{"compound": "monoclinic LaC4 (lanthanum carbide)", "space_group": "C2/m, monoclinic", "method": "r2SCAN meta-GGA", "magnetic moment [μB/atom]": 0.00}
{"compound": "Au", "experiment": "volume = 16.96 Å³/atom (diffraction)", "method": "DFT (PBEsol)", "average volume per atom [Å3/atom]": 17.0}
{"compound": "AlB2-type YB2", "space_group": "P6/mmm", "experiment": "density = 5.05 g/cm³ (AlB2 type, calculated from lattice parameters), a = 3.304, c = 3.846 Å (AlB2 type)", "method": "DFT (PBEsol)", "ρ_calc [g/cm³]": 5.172, "average nearest-neighbor distance [angstrom]": 2.156, "unit-cell parameter a [angstrom]": 3.275, "unit cell dimension c [angstrom]": 3.821, "Y-site bond length averaged over the 12 nearest neighbours [angstrom]": 2.688}
{"compound": "orthorhombic CsCaFeTe3 (cesium calcium iron telluride)", "space_group": "Cmcm, orthorhombic", "method": "r2SCAN meta-GGA", "magnetic moment [μB/atom]": 0.00}
{"compound": "CuAu-ordered GaAs0.5P0.5", "experiment": "GaAs0.5P0.5 (alloy, F-43m): band gap = 2.0 eV (300 K)", "method": "GW (G0W0@PBEsol)", "calculated Eg [eV]": 1.54}
{"compound": "cubic intermetallic UGa3", "space_group": "Pm-3m, cubic", "experiment": "ordered moment = 0.82 μB (AuCu3 type, for U)", "method": "r2SCAN meta-GGA", "max. atomic moment [μB]": 2.22, "magnetization [T]": 0.00, "abs((N_↑ − N_↓)/(N_↑ + N_↓)) at EF [%]": 0.0, "energy by which FM order is favored over the best competing order [meV per magnetic atom]": -108}
{"compound": "fluorite CaF2", "system": "at 8 GPa", "experiment": "CaF2 (Fm-3m) at ambient pressure: thermal conductivity = 9.71 W/(m K) (298 K)", "method": "DFT (PBEsol)", "wavenumber of the lowest-lying optical phonon at the Brillouin zone centre (negative if imaginary) [cm⁻¹]": 307.2, "Tr(κL)/3 at 300 K [W/mK]": 18.82, "lattice thermal conductivity (κxx + κyy + κzz)/3 at 300 K with one isotope per element [W/mK]": 19.01}
{"compound": "cubic CaCl2 (calcium chloride)", "space_group": "Fm-3m, cubic", "method": "DFT (PBEsol)", "Poisson's ratio (Hill)": 0.346, "polycrystalline P-wave velocity [km/s]": 5.000, "S-wave velocity of the polycrystalline material [km/s]": 2.424, "Debye temperature from elastic constants [K]": 280.3}
{"compound": "In5Sn", "space_group": "R32", "method": "DFT (PBEsol)", "ρ_calc [g/cm³]": 7.423, "average nearest-neighbor distance [angstrom]": 3.278, "unit-cell parameter a [angstrom]": 5.678, "unit cell dimension c [angstrom]": 16.65, "In-site bond length averaged over the 12 nearest neighbours [angstrom]": 3.319}
{"compound": "half-Heusler ScPdSb", "space_group": "F-43m", "system": "at 6 GPa", "method": "DFT (PBEsol)", "unit-cell parameter a [angstrom]": 6.194, "ρ_calc [g/cm³]": 7.635, "average nearest-neighbor distance [angstrom]": 2.682, "shortest center-to-vertex distance in the Sc coordination polyhedron [angstrom]": 2.682, "distance from Sc to its farthest first-shell neighbor [angstrom]": 2.682, "relative volume change [%]": -4.691}
{"compound": "cubic CrS2 (chromium sulfide)", "space_group": "Pa-3, cubic", "method": "DFT (PBE)", "ρ_calc [g/cm³]": 4.10, "decomposition energy ΔEd (compound minus competing phases) [meV/atom]": 169, "E_coh [eV/atom]": 3.92, "total density of states (TDOS) at EF [per eV per atom]": 0.13}
{"compound": "orthorhombic Ti3O4F4", "space_group": "Cmmm, orthorhombic", "method": "r2SCAN meta-GGA", "average volume per atom [Å3/atom]": 13.1}
{"compound": "hexagonal PrPt6B2 (praseodymium platinum boride)", "space_group": "P6/mmm, hexagonal", "method": "r2SCAN+rVV10", "remark": "4f levels left out", "calculated Eg [eV]": 0.00}
{"compound": "trigonal La2Se3 (lanthanum selenide)", "space_group": "P-3m1, trigonal", "method": "DFT (PBEsol)", "remark": "without LO-TO splitting", "ω_max(Γ) [cm⁻¹]": 175}
{"compound": "cubic intermetallic HoPt3", "space_group": "Pm-3m, cubic", "method": "DFT (PBE)", "ρ_calc [g/cm³]": 17.97, "decomposition energy ΔEd (compound minus competing phases) [meV/atom]": -122, "total density of states (TDOS) at EF [per eV per atom]": 0.80}
{"compound": "trigonal GaAl2N3 (gallium aluminum nitride)", "space_group": "P3m1, trigonal", "system": "-3% biaxial strain in the (0001) plane, other dimensions held", "experiment": "GaAl2N3 (alloy, P63mc): band gap = 4.87 eV (film, optical transmittance and reflectance)", "method": "HSE06 hybrid DFT", "calculated Eg (direct) [eV]": 4.643}
{"compound": "monoclinic TeS2", "space_group": "C2, monoclinic", "method": "r2SCAN, averaged at 300 K", "average hole effective mass [m0]": 0.69}
{"compound": "hexagonal Th3Zr2BBi3", "space_group": "P6_3/mcm, hexagonal", "method": "r2SCAN+rVV10", "ρ_calc [g/cm³]": 10.97, "decomposition energy ΔEd (compound minus competing phases) [meV/atom]": 71, "E_coh [eV/atom]": 5.63, "total density of states (TDOS) at EF [per eV per atom]": 0.48}
{"compound": "tetragonal HfTaNb2N4 (hafnium tantalum niobium nitride)", "space_group": "P4mm, tetragonal", "method": "r2SCAN meta-GGA", "calculated Eg [eV]": 0.00}
{"compound": "monoclinic Pb3O2I2", "space_group": "C2/m, monoclinic", "method": "DD-r2SCANH with spin-orbit coupling", "calculated Eg [eV]": 2.58}
{"compound": "trigonal ZrPtS2Se2", "space_group": "P3m1, trigonal", "system": "+1.5% shear strain between [0001] and [1-100]", "method": "HSE06 hybrid DFT", "calculated Eg [eV]": 0.51}
{"compound": "tetragonal Ce3Co7P5 (cerium cobalt phosphide)", "space_group": "I-4m2, tetragonal", "method": "DFT (PBE)", "ρ_calc [g/cm³]": 7.58, "E_coh [eV/atom]": 5.29, "total density of states (TDOS) at EF [per eV per atom]": 0.69}
{"compound": "cubic intermetallic Lu6Ni9Zn14", "space_group": "Fm-3m, cubic", "system": "temperature: 800", "method": "PET-MAD", "average linear CTE (300–800 K, MD with a universal MLIP) [ppm/K]": 17.6, "thermal expansion anisotropy (max − min over the cell axes) from 300 K to 800 K in MD with a universal interatomic potential [ppm/K]": 0.0}
{"compound": "vonsenite (Fe3O2(BO3))", "experiment": "density = 4.7 g/cm³ (paigeite)", "method": "r2SCAN+U", "ρ_calc [g/cm³]": 4.76}
{"compound": "D022 NbAl3", "space_group": "I4/mmm, tetragonal", "system": "+2% uniaxial strain along [110]", "method": "DFT (PBEsol)", "wavenumber of the lowest-lying optical phonon at the Brillouin zone centre (negative if imaginary) [cm⁻¹]": 171.5}
{"compound": "cubic intermetallic Ca2PtZn", "space_group": "Fm-3m, cubic", "method": "r2SCAN meta-GGA", "enthalpy of formation [eV/atom]": -0.58}
{"compound": "monoclinic SrAs3 (strontium arsenide)", "space_group": "C2/m, monoclinic", "method": "the RPA on formation and cohesion (on PBEsol's orbitals)", "E_f (RPA) [eV/atom]": -0.69}
{"compound": "cubic PbZrO3", "method": "HSE06@PBE", "calculated Eg (direct) [eV]": 3.496}
{"compound": "triclinic Tl2Al4Te9 (thallium aluminum telluride)", "space_group": "P-1, triclinic", "method": "r2SCAN+rVV10", "ρ_calc [g/cm³]": 5.77, "E_coh [eV/atom]": 3.29}
{"compound": "monoclinic LaGdO3 (lanthanum gadolinium oxide)", "space_group": "P2_1/c, monoclinic", "method": "r2SCAN meta-GGA", "enthalpy of formation [eV/atom]": -3.67}
{"compound": "Re3SiAs6", "space_group": "R-3m", "method": "r2SCAN+rVV10", "compression modulus [GPa]": 186}
{"compound": "massicot (PbO)", "system": "2D sheet, 1 layer", "method": "PBE+D3", "cleavage energy Ecl [J/m2]": 0.33}